Computed values

Compound  Symmetry  System  Theory  Remark  Result
C15H12O7  No. 2  -  HSE06  -  calculated direct band gap 3.53 eV; calculated band gap in the presence of spin-orbit coupling 3.52 eV
C12H30Cl3CoN6  No. 148  -  r2SCAN+rVV10  -  ΔHf -0.26 eV/atom
C2 Hf3 Si1  No. 194  -  r2SCAN  -  R(450 nm) 50 %; R(550 nm) 52 %; R(633 nm) 55 %; R(650 nm) 55 %
B2 Li2 S5  No. 63  -  r2SCAN  -  elastic constant C44 7.2 GPa; elastic constant C55 6.8 GPa; elastic constant C66 7.3 GPa
Br1 Cl6 Re1  No. 15  -  r2SCAN+rVV10  -  ⟨V_Bader⟩(Re) 12.4 Å^3; ⟨V_Bader⟩(Br) 30.2 Å^3; ⟨V_Bader⟩(Cl) 28.2 Å^3
V on SiGe(110)  -  -  r2SCAN  -  interfacial energy 0.22 J/m²
Al2 Ir1 Re2  No. 139  gap: HSE06  PBEsol, with independent particles  -  absorber thickness for OD = 3 at λ = 193 nm 46 nm; film n at 193 nm 1.93; film extinction coefficient at 193 nm 2.30
O2 Rb1 Tl1  No. 166  -  r2SCAN  -  Rb 4p PDOS per atom integrated over occupied states 5.9; mean energy of the filled rubidium 4p states measured from the valence band edge -9.91 eV; Tl 6s PDOS per atom integrated over occupied states 0.8; mean energy of the filled thallium 6s states measured from the valence band edge -4.68 eV; Tl 6p PDOS per atom integrated over occupied states 0.8; mean energy of the filled thallium 6p states measured from the valence band edge -2.20 eV
Au2 Ga3 Sr3  No. 63  -  r2SCAN  -  average Sr Bader charge 1.38 e; average Au Bader charge -1.31 e; average Ga Bader charge -0.51 e
C16H8Br8GaS4Se8  C2/c  +0.5% uniaxial strain along [001]  r2SCAN+D3(BJ)  -  first-shell C bond distance (max.) 1.358 Å
B2 Mg2 O5  No. 2  Be replacing B, Wyckoff position 2i (0.16, 0.12, 0.83), at the chemical potential limit that most favours the defect  r2SCAN with HSE06 band edges  further charges may be stable  formation energy (EF = Eg/2) 0.31 eV
Ga3 Os1 Sc4  No. 123  -  r2SCAN  -  ⟨V_Bader⟩(Sc) 11.4 Å^3; ⟨V_Bader⟩(Os) 25.6 Å^3; ⟨V_Bader⟩(Ga) 24.6 Å^3
Gd1 I6 Rb3  No. 5  -  r2SCAN+rVV10  -  Rb 4p PDOS per atom integrated over occupied states 6.0; mean energy of the filled rubidium 4p states measured from the valence band edge -9.60 eV; Gd 5d PDOS per atom integrated over occupied states 1.8; Gd 4f PDOS per atom integrated over occupied states 7.1; mean energy of the filled gadolinium 4f states measured from the valence band edge -4.29 eV; I 5p PDOS per atom integrated over occupied states 5.5
La3 Rh3 Zn1  No. 63  -  r2SCAN  -  PDOS(EF) of lanthanum 5d orbitals per eV per atom of La 0.75; PDOS(EF) of lanthanum 4f orbitals per eV per atom of La 0.057; PDOS(EF) of rhodium 4d orbitals per eV per atom of Rh 0.34; PDOS(EF) of zinc 3d orbitals per eV per atom of Zn 0.013
monoclinic HfO2  No. 14  N replacing O complexed with Al replacing Hf  HSE06  -  (3+/2+) CTL above the VBM 1.52 eV; (3+/2+) CTL below the CBM 4.17 eV; (2+/2-) CTL above the VBM 2.41 eV; (2+/2-) CTL below the CBM 3.28 eV
Mg3BN3  P4/mmm  -1.2% uniaxial strain along [110]  PET-OMat-S (machine-learned potential)  -  total energy per atom referenced to zero strain 0.641 meV/atom; σ_uniaxial (tensile > 0) -1.561 GPa
As3 Ba2 Mg2  No. 12  -  r2SCAN+rVV10 and r2SCAN  -  Fröhlich polaron constant α of conduction electrons 1.13; polaronic binding energy of a conduction electron 26 meV; electron-polaron mass m_pol 0.77 mₑ; αh 1.21; binding energy E_pol of a hole polaron 27 meV; hole effective mass including the polaron correction 0.85 mₑ
Cl5 F1 Rb2 Tc1  No. 107  -  r2SCAN+rVV10 shifted to the HSE06 gap  -  absorption threshold for vertical transitions at α = 1 μm⁻¹ 3.62 eV; calculated absorption edge offset above Eg 0.30 eV; absorption threshold for vertical transitions at α = 10 μm⁻¹ 3.65 eV; coefficient of direct absorption for 589 nm light 0.00 per μm; ideal solar cell efficiency η (thickness L = 0.5 μm, direct absorption) 0.8 %
La2 Pt1 Si2  No. 12  -  r2SCAN  -  average La Bader charge 1.39 e; average Pt Bader charge -1.77 e; average Si Bader charge -0.51 e
Hf1 V3  No. 129  -  MS1  -  calculated energy gap 0.00 eV
Br5 Tl1 U1  No. 15  -  HSE06  -  calculated direct band gap 3.13 eV
rutile MgF2  No. 136  -  a hybrid's calculation of manganese's light (HSE06 ΔSCF on r2SCAN+U's structure, scaled to measurement)  -  Mn²⁺ emission energy 2.124 eV
Cu1 Rh2 Ti3  No. 65  -  r2SCAN  -  DOS at EF 0.72 per eV per atom
Sc4C3  I-43d  Rh substituting for Sc, 1 in 16  PBEsol  -  calculated gap between the highest occupied and lowest unoccupied levels 0.183 eV